compound	symmetry	system	method	remark	result	expt.
LiBaF3	Pm-3m	+1% uniaxial strain along [001]	DFT (PBEsol)	-	lowest optical-branch frequency at the BZ center (negative for an imaginary mode) 121.7 cm^-1; lattice thermal conductivity at 300 K, averaged over x, y and z 2.613 W/mK; lattice thermal conductivity perpendicular to the c axis at 300 K 2.647 W/mK; c-axis component of the lattice thermal conductivity tensor at 300 K 2.547 W/mK; mean κ<sub>lat</sub> of the monoisotopic crystal at T = 300 K 2.623 W/mK	-
B2 MgAg	Pm-3m	-	DFT (PBEsol)	-	electronic density of states near the Fermi level (within about 0.4 eV) 0.282 states/eV per atom; polycrystalline shear modulus in the Voigt-Reuss-Hill approximation 31.64 GPa; Young's modulus (Voigt–Reuss–Hill average) 83.02 GPa; c<sub>11</sub> 91.01 GPa; c<sub>12</sub> 64.83 GPa; c<sub>44</sub> 56.31 GPa	C11 84 GPa (B2, single crystal, 298 K), C12 56.4 GPa (at 300 K, by ultrasonic pulse-echo, on a single crystal), C44 51.7 GPa (beta', single crystal, 77 K)
InGaN<sub>2</sub>	R3m	uniaxial strain ∥ [0001]: +0.5%	DFT (PBEsol)	-	mean strain normal to the load axis -0.119 %	-
U<sub>2</sub>RuC<sub>2</sub>	I4/mmm	-	DFT (r2SCAN)	-	largest site-resolved magnetic moment 0.88 μ_B; μ<sub>0M</sub> 0.00 T; unsigned degree of spin polarisation at E<sub>F</sub> 0.0 %	-
MgO	Fm-3m	applied [001]–[110] shear of +4.5%	PBE+D3(BJ)	-	electron effective mass m* 0.35 mₑ	-
caesium silver indium chloride double perovskite	Fm-3m, no. 225	-	DFT (r2SCAN)	-	calculated density 4.013 g/cm3; mean distance to the closest neighbouring atom 2.792 Å; unit cell dimension a 10.51 Å; average distance from the In site to its 6 nearest neighbors 2.539 Å	a = 10.481 Å (cubic double perovskite (elpasolite), powder XRD)
orthorhombic CrB(1 1 1) surface	-	treated as non-magnetic	DFT (PBE)	-	surface energy 2.77 J/m²	-
cubic perovskite KMgH<sub>3</sub>	-	uniaxial strain ∥ [111]: -0.75%	PBE+D3(BJ)	-	electron effective mass m* 0.36 mₑ	-
LiFeSi2O6	P21	-	r2SCAN+U	-	volume per atom 19.6 Å^3/atom	LiFeSi2O6 (C2/c): volume 10.42 Å³/atom (298 K, diffraction)
LiTiNiAl	I-4m2	-	DFT (PBE)	-	volume per atom 13.2 Å^3/atom	-
ZrO2	P42/nmc	-	mBJ	doubtful	harmonic mean of the directional hole effective masses 1.512 mₑ	-
AgCdCrF<sub>5</sub>	Pmmm	-	r2SCAN+U	-	magnetic moment 0.00 μ_B/atom	-